Calculated properties

diamond cubic Sn / r²SCAN / volume: 35.4 Å³ per atom [lab value: volume = 34.19 Å³/atom (diffraction)]